- CuLaOSb (space group P4/nmm): DFT-PBE unit cell dimension a 4.087 Å, length of lattice vector c 9.993 Å, ρ 6.769 g/cm3, mean NN distance 2.511 Å, shortest nearest-neighbor distance 2.380 Å
- 1T-CCl2Lu2: r2SCAN+rVV10 mean conduction-band effective mass parallel to the layers 0.33 m₀
- CNNaO (space group R3m), ε_biax = +1.2% in the (0001) plane: DFT (LDA) theoretical band gap 4.3 eV
- β-brass (CuZn) (space group Pm-3m): DFT-PBE volume per atom 13 Å³/atom; vs observed: volume = 12.77 Å³/atom (diffraction)
- Ga12O17 (space group P63/mmc): DFT-r2SCAN ρ 5.31 g/cm3, energy above the convex hull of competing phases 66 meV per atom, cohesive energy 4.81 eV per atom
- ordered K0.4Na1.6O (space group I4/mmm): DFT-PBE theoretical minimum direct band gap 1.74 eV
- AlN3ScY (space group P3m1): DFT-PBEsol (remark: doubtful: the gap is so narrow that the bands may be inverted) conduction-band effective mass 0.27 m₀
- LiInSe2 (lithium indium selenide) (space group R-3m): r2SCAN+rVV10 lowest optical phonon frequency ω_opt(Γ) 85 cm^-1, highest optical phonon frequency for q → 0 including the nonanalytic term 332 cm^-1